DFT results

r2SCAN predicts that SrNiPtAl5 (Imm2) has an energy above hull (E_hull) of 26 meV atom⁻¹, an E_coh per atom of 4.45 eV per atom, a Fermi-level density of states of 0.29 per eV per atom, a bare Sommerfeld coefficient of 5.52 mJ/(mol K²), a D_calc of 5.43 g cm⁻³ and a spin-orbit-corrected formation energy per atom of -0.686 eV per atom.
r2SCAN gives Ga₄CuPtSr₂ (Amm2) an energy above hull (E_hull) of 43 meV atom⁻¹, an E_coh per atom of 3.67 eV per atom, a Fermi-level density of states of 0.42 per eV per atom, a bare Sommerfeld coefficient of 7.84 mJ/(mol K²), a D_calc of 6.96 g cm⁻³ and a spin-orbit-corrected formation energy per atom of -0.594 eV per atom.
r2SCAN gives SnZnSr (P6₃/mmc) an energy above hull (E_hull) of 0.0 meV atom⁻¹, an E_coh per atom of 2.80 eV per atom, a Fermi-level density of states of 0.13 per eV per atom, a bare Sommerfeld coefficient of 0.90 mJ/(mol K²), a D_calc of 5.33 g cm⁻³ and a spin-orbit-corrected formation energy per atom of -0.621 eV per atom.
PET-OMAD-S (machine-learned potential) gives PbY₃C (Pm-3m) a lowest optical phonon frequency at Γ (imaginary shown as negative) of 87.67 1/cm, an αV/3 (300 K) of 11.21 ×10⁻⁶ K⁻¹, an overall Grueneisen parameter (T = 300 K) of 1.602, a heat capacity at 300 K under constant pressure of 116.00 J/(mol K) and an entropy at 298.15 K of 174.00 J/(mol K).
PBEsol+DMFT predicts that B2 RuGa (Pm-3m) has a Sommerfeld coefficient γ of 5.318 mJ/(mol K²).
r2SCAN gives Zn₂Pd₈Mn (Immm) an energy above hull (E_hull) of 73 meV atom⁻¹, an E_coh per atom of 3.87 eV per atom, a Fermi-level density of states of 0.51 per eV per atom, a bare Sommerfeld coefficient of 13.3 mJ/(mol K²) and a D_calc of 10.43 g cm⁻³.
PBEsol+DMFT gives GaCo₂Ge (Fm-3m) a Sommerfeld coefficient γ of 25.924 mJ/(mol K²).
r2SCAN gives LaSn2 (Cmmm) an energy above hull (E_hull) of 15 meV atom⁻¹, an E_coh per atom of 4.20 eV per atom, a Fermi-level density of states of 0.44 per eV per atom, a bare Sommerfeld coefficient of 3.15 mJ/(mol K²), a D_calc of 7.01 g cm⁻³ and a spin-orbit-corrected formation energy per atom of -0.715 eV per atom.
PBEsol+DMFT gives CoRhP (P4/nmm) a Sommerfeld coefficient γ of 6.471 mJ/(mol K²).
PET-MAD, harmonic, at constant volume, on a structure that the potential relaxed and DFT didn't predicts that ZrPb₂O₅ (P2₁/c) has a harmonic heat capacity at 298 K by a learned potential of 165.6 J/(mol K).
PBEsol+DMFT predicts that In₄V (Im-3m) has a Sommerfeld coefficient γ of 31.125 mJ/(mol K²).
PBEsol+DMFT predicts that Ga₂CuIr₂CrTi₂ (P-4m2) (P-4m2 order with 100% unlike pairs) has a Sommerfeld coefficient γ of 53.768 mJ/(mol K²).
PBEsol, harmonic gives SnZn₃Rh₄ (P4/mmm) (element: Zn) a ratio of upper to lower edge frequency of the lowest phonon band gap (PBEsol, 1 if no gap) of 1, a phonon zero-point energy (ZPE) with the PBEsol functional of 30.9 meV atom⁻¹, a harmonic lattice entropy at 298 K from PBEsol phonons of 260.0 J/(mol K), a normalized first moment of the Zn partial phonon DOS (PBEsol) of 179 1/cm, a mean force constant of Zn (PBEsol) of 131 N/m and a single-axis r.m.s. vibration amplitude of zinc at 0 K calculated with the PBEsol functional of 0.04 Å.
PBEsol+DMFT predicts that Ni3Ag2In (C2) (at 5 GPa) has a Sommerfeld coefficient γ of 16.278 mJ/(mol K²).
r2SCAN, quasi-harmonic to first order, at constant pressure, with the electrons' part, if any gives PdOs₁₅Si₁₆ (R3) a CP (r²SCAN, T = 300 K) of 704 J/(mol K).
r2SCAN gives NbULiO₆ (P2₁/c) a phonon entropy Sph(50 K) of 12.6 J/(mol K), a phonon entropy Sph(100 K) of 46.8 J/(mol K), a phonon entropy Sph(200 K) of 121.5 J/(mol K), a phonon entropy Sph(298 K) of 184.5 J/(mol K), a phonon entropy Sph(600 K) of 319.5 J/(mol K) and a phonon entropy Sph(1000 K) of 428.4 J/(mol K).
r2SCAN gives La2Mg5 (Ibam) an energy above hull (E_hull) of 91 meV atom⁻¹, an E_coh per atom of 2.41 eV per atom, a Fermi-level density of states of 0.49 per eV per atom, a bare Sommerfeld coefficient of 7.98 mJ/(mol K²) and a D_calc of 3.32 g cm⁻³.
r2SCAN gives Au₄HfSc (P4/mmm) an energy above hull (E_hull) of 8 meV atom⁻¹, an E_coh per atom of 4.77 eV per atom, a Fermi-level density of states of 0.22 per eV per atom, a bare Sommerfeld coefficient of 3.06 mJ/(mol K²), a D_calc of 15.29 g cm⁻³ and a spin-orbit-corrected formation energy per atom of -0.788 eV per atom.
r2SCAN predicts that CuPd₄Fe (Cmmm) has an energy above hull (E_hull) of 0.0 meV atom⁻¹, an E_coh per atom of 4.32 eV per atom, a Fermi-level density of states of 0.49 per eV per atom, a bare Sommerfeld coefficient of 6.96 mJ/(mol K²) and a D_calc of 10.78 g cm⁻³.
a learned potential, harmonic, on a structure that the potential relaxed and DFT didn't predicts that ordered K₀.₂₅Na₂.₇₅AlF₆ (R3) has a zero-point vibrational energy (ZPVE) from a machine-learning interatomic potential of 53.8 meV atom⁻¹ and a MLIP vibrational entropy S_vib at 298 K of 236 J/(mol K).
r2SCAN predicts that Sn₂InSc (P4/mmm) has an energy above hull (E_hull) of 110 meV atom⁻¹, an E_coh per atom of 3.50 eV per atom, a Fermi-level density of states of 0.53 per eV per atom, a bare Sommerfeld coefficient of 5.00 mJ/(mol K²), a D_calc of 6.72 g cm⁻³ and a spin-orbit-corrected formation energy per atom of -0.259 eV per atom.
r2SCAN gives YAgIn3 (I4mm) an energy above hull (E_hull) of 116 meV atom⁻¹, an E_coh per atom of 3.14 eV per atom, a Fermi-level density of states of 0.20 per eV per atom, a bare Sommerfeld coefficient of 2.40 mJ/(mol K²) and a D_calc of 7.40 g cm⁻³.
r2SCAN+rVV10 gives PbSb₂Te₄ (R-3m) a constant-volume heat capacity at 50 K of 109.9 J/(mol K), a constant-volume heat capacity at 100 K of 153.3 J/(mol K), a constant-volume heat capacity at 200 K of 168.7 J/(mol K), a constant-volume heat capacity at 298 K of 172.2 J/(mol K), a constant-volume heat capacity at 600 K of 173.6 J/(mol K) and a constant-volume heat capacity at 1000 K of 174.3 J/(mol K).
r2SCAN predicts that orthorhombic perovskite sodium magnesium hydride (NaMgH3) has a phonon entropy Sph(50 K) of 4.0 J/(mol K), a phonon entropy Sph(100 K) of 18.0 J/(mol K), a phonon entropy Sph(200 K) of 46.5 J/(mol K), a phonon entropy Sph(298 K) of 70.5 J/(mol K), a phonon entropy Sph(600 K) of 129.5 J/(mol K) and a phonon entropy Sph(1000 K) of 184.5 J/(mol K).
r2SCAN predicts that Ga₂Rh₃Fe (P-3m1) has an energy above hull (E_hull) of 1 meV atom⁻¹, an E_coh per atom of 5.05 eV per atom, a Fermi-level density of states of 0.54 per eV per atom, a bare Sommerfeld coefficient of 7.62 mJ/(mol K²) and a D_calc of 10.38 g cm⁻³.
Measurements on Cu0.5Au0.5 (P4/mmm) find a standard entropy of 40.97 J/(mol K) (298.15 K, isothermal calorimetry). PBEsol gives CuAu (R-3m) an entropy at 298.15 K of 83.26 J/(mol K).
PBEsol+DMFT gives CoMo (Pm-3m) (remark: not the ground state) a Sommerfeld coefficient γ of 27.44 mJ/(mol K²).
PET-OMAD-S (machine-learned potential) gives ordered In₀.₂₅Ga₀.₂₅Al₀.₅N (Cm) a lowest optical phonon frequency at Γ (imaginary shown as negative) of 117.8 1/cm, an αV/3 (300 K) of 3.240 ×10⁻⁶ K⁻¹, an overall Grueneisen parameter (T = 300 K) of 0.700, a heat capacity at 300 K under constant pressure of 34.74 J/(mol K) and an entropy at 298.15 K of 31.10 J/(mol K).
r2SCAN+U predicts that Co₂BaSi₂O₇ (C2/c) has a constant-volume heat capacity at 50 K of 43 J/(mol K), a constant-volume heat capacity at 100 K of 97 J/(mol K), a constant-volume heat capacity at 200 K of 169 J/(mol K), a constant-volume heat capacity at 298 K of 211 J/(mol K), a constant-volume heat capacity at 600 K of 268 J/(mol K) and a constant-volume heat capacity at 1000 K of 287 J/(mol K).
r2SCAN+rVV10 gives tantalum triselenide (TaSe₃) (P2₁/m) a constant-volume heat capacity at 50 K of 28.4 J/(mol K), a constant-volume heat capacity at 100 K of 64.8 J/(mol K), a constant-volume heat capacity at 200 K of 88.4 J/(mol K), a constant-volume heat capacity at 298 K of 94.4 J/(mol K), a constant-volume heat capacity at 600 K of 98.4 J/(mol K) and a constant-volume heat capacity at 1000 K of 99.2 J/(mol K).
r2SCAN gives glassy Ti₆₃W₂₃B₁₄ (at.%) (remark: a learned potential made the glass; some cells are partly ordered) a DOS(EF) of 0.91 per eV per atom and a bare electronic specific heat coefficient of 2.5 ×10⁻⁴ k_B/K per atom.
r2SCAN gives GaIrNb (P-62m) an energy above hull (E_hull) of 0.0 meV atom⁻¹, an E_coh per atom of 6.10 eV per atom, a Fermi-level density of states of 0.37 per eV per atom, a bare Sommerfeld coefficient of 2.64 mJ/(mol K²), a D_calc of 12.7 g cm⁻³ and a spin-orbit-corrected formation energy per atom of -0.630 eV per atom.